Simulation summary

| crystal | symmetry | system | functional | remark | result | lab value |
|---|---|---|---|---|---|---|
| monoclinic ThEuGe₂O₇ | #5 | - | HSE | - | calculated band gap 1.58 eV | - |
| K3TaSeTe3 | R3m | +2.4% uniaxial strain along [1-100], other dimensions held | HSE | without LO-TO splitting | ω_max(Γ) 286 cm^-1 | - |
| monoclinic SnCoTe | #14 | - | r²SCAN | - | crystal density 8.239 g/cm³; average nearest-neighbour interatomic distance 2.539 Å; length of lattice vector a 6.546 Å; lattice parameter b 6.418 Å; unit-cell edge length c 6.608 Å; conventional unit-cell parameter β 117.6 degrees | - |
| UTiCl6 | C2/m | - | HSE | - | largest absolute integrated magnetization in any U atomic sphere 2.06 μ_B; largest absolute integrated magnetization in any Ti atomic sphere 1.36 μ_B | - |
| rhombohedral TaHfC₂ | #166 | - | r²SCAN | - | modulus of rigidity (G) 220 GPa; Young modulus 528 GPa | TaHfC2 (alloy, Fm-3m): Young's modulus 523.8 GPa |
| tetragonal HgCu₂SiSe₄ | #121 | - | r²SCAN | - | elastic tensor component C11 90.1 GPa; elastic tensor component C12 56.6 GPa; elastic tensor component C13 56.0 GPa; elastic tensor component C33 82.6 GPa; elastic tensor component C44 35.0 GPa; elastic tensor component C66 37.5 GPa | - |
| tetragonal Cr₂CaAs₂ | #139 | - | r²SCAN | - | elastic tensor component C11 107 GPa; elastic tensor component C12 40.0 GPa; elastic tensor component C13 45.3 GPa; elastic tensor component C33 85.0 GPa; elastic tensor component C44 17.7 GPa; elastic tensor component C66 31.4 GPa | - |
| Rh2MoO6 | P42/mnm | holes | r2SCAN + SOC | The undoped crystal's own electrons and holes change the coefficient by 10 μV/K or more up to 10²¹ per cm³ at 300 K, up to 10²¹ at 600 K and up to 10²¹ at 900 K, and the second set's often at heavier doping and lower temperature too. Those values, of which some even have their sign reversed, hang on the overlap, and on giving electrons and holes the same relaxation time. r2SCAN can close a real gap. HSE06 gives these bands a gap of 0.63 eV | largest ratio of power factor to scattering time at 300 K 5.6 ×10¹⁰ W/(m K² s); largest ratio of power factor to scattering time at 600 K 1.2 ×10¹⁰ W/(m K² s) | - |
| hexagonal Al₂FeZr₃Hf₃ | #189 | - | r²SCAN | - | mean atomic volume 19.8 Å³/atom | - |
| orthorhombic VSnS₃ | #62 | at 300 K | r2SCAN+rVV10 | - | cubic anharmonic force as a percentage of the harmonic force at classical thermal displacements 21; four-phonon percentage of the total scattering rate of heat-carrying phonons 16; percentage of lattice thermal conductivity from wave-like tunnelling 14 | - |
| monoclinic RuMgTlF₆ | #8 | - | r²SCAN | - | calculated minimum direct band gap 0.79 eV; calculated Eg (with SOC) 0.76 eV | - |
| ScTe2 | Immm | - | r2SCAN+rVV10 | - | modulus of rigidity (G) 28.5 GPa; Young modulus 72.9 GPa; negative ratio of transverse to axial strain 0.28; crystal density 6.15 g/cm³; hydrostatic bulk modulus 54.8 GPa; universal anisotropy 2.1 | - |
| In4Se5S | I-4m2 | - | r2SCAN+rVV10 | - | bulk modulus B0 51 GPa | - |
| monoclinic Cr₂CoAg₂S₆ | #12 | - | r2SCAN + SOC | - | Co orbital magnetic moment (spin quantization axis along b) 0.000 μ_B | - |
| trigonal Bi₃SCl₇ | #156 | - | r2SCAN+rVV10 | - | average Bader volume per Bi atom 20.9 Å^3; average Bader volume per S atom 31.4 Å^3; average Bader volume per Cl atom 33.0 Å^3 | - |
| hexagonal SnAl₃In₂Ba₅ | #187 | - | r²SCAN | - | real part of the dielectric constant at a wavelength of 633 nm 2.2; imaginary part of the dielectric function at 633 nm 18 | - |